Calculated properties

Within r²SCAN+U+rVV10, MgV2O5 in Cmcm is found to have a volume of 13 Å³/atom. Within PBEsol, HfSiC2 in P3m1 (+3% uniaxial strain along [1-100]) is found to have a volume of 13 Å³/atom. Within r2SCAN, TiFe2NiSi3 in C2/m (no spin) is found to have a volume of 12 Å³/atom. In the lab, LaZn5 (P6/mmm) shows a volume of 18.36 Å³/atom (296 K, diffraction). LaZn5 in P6/mmm was studied in SevenNet-0 (machine-learned potential), where its volume equals 19 Å³/atom.